We ran PBEsol on Pb3SeO4I2 (Amm2) and found that its volume per atom is 21 A^3/atom.
When FeEuCaSbO6 (Pm, #6) is calculated with r2SCAN+U, the volume per atom is 12 A^3/atom.
When RuScN (P42/mmc, #131) is calculated with r2SCAN, the volume per atom is 14 A^3/atom.
When SrNdGaO4 (Aem2) is calculated with HSEsol, the volume per atom is 13 A^3/atom.
When CdSe (P3121, #152) is calculated with Stillinger-Weber (force field) (remark: doubtful), the volume per atom is 27 A^3/atom. As measured, CdSe (P63mc) has a volume of 28.05 Å³/atom (diffraction).
When SrPbWMoO8 (I-4) is calculated with BEEF-vdW, the volume per atom is 16 A^3/atom.
We ran r2SCAN on LaVMn2 (R-3m) and found that its volume per atom is 20 A^3/atom.
When Rh3Sr2Si (R-3m, #166) is calculated with r2SCAN, the volume per atom is 18 A^3/atom.
We ran r2SCAN on ScNa2BO4 (I-4, #82) and found that its volume per atom is 12 A^3/atom.
When Sr3CaO4 (Pm-3m) is calculated with r2SCAN, the volume per atom is 16 A^3/atom.
When MnLiSb (P4/nmm, #129) is calculated with r2SCANh, the volume per atom is 22 A^3/atom.
When Cu2Ni4Se5 (P63/mmc) is calculated with r2SCAN+rVV10, the volume per atom is 16 A^3/atom.
When hexagonal perovskite NiRbCl3 is calculated with r2SCAN+U, the volume per atom is 25 A^3/atom. Experiment gives NiRbCl3 (P63/mmc) a volume of 24.74 Å³/atom (diffraction).
We ran r2SCAN on Zr4C3 (C2/m, #12) and found that its volume per atom is 15 A^3/atom.
When ScPa3N6 (Cmc21) is calculated with r2SCAN, the volume per atom is 14 A^3/atom.
We ran r2SCAN on Ti2GaNi4Li5O12 (C2, #5) and found that its volume per atom is 9 A^3/atom.
We ran r2SCAN+SOC on Ti3SbO2 (P-3m1, #164) (at 12 GPa) and found that its volume per atom is 12 A^3/atom.
We ran PET-MAD-S 1.6 (machine-learned potential) on Mo2Ga (I4/mmm) and found that its volume per atom is 15 A^3/atom.
When AsP (P-3m1) (at 6 GPa) is calculated with r2SCAN+D3(BJ), the volume per atom is 19 A^3/atom.
When In3Te4 (R-3m) (+1% biaxial strain in the (0001) plane) is calculated with optB86b-vdW, the volume per atom is 31 A^3/atom.
When ordered Sr1.5Ca0.5PtCuAl4 (Cm, #8) is calculated with PET-OMat-S (machine-learned potential), the volume per atom is 21 A^3/atom.
When SnZn3Se2Te2 (Amm2) is calculated with LDA, the volume per atom is 26 A^3/atom.
When SbF3 (Ama2, #40) is calculated with r2SCAN+rVV10, the volume per atom is 15 A^3/atom. When it is measured, the volume is 16.76 Å³/atom (diffraction).
We ran r2SCAN+rVV10 on C14H16N2O6S2 (P21/c, #14) and found that its volume per atom is 10 A^3/atom.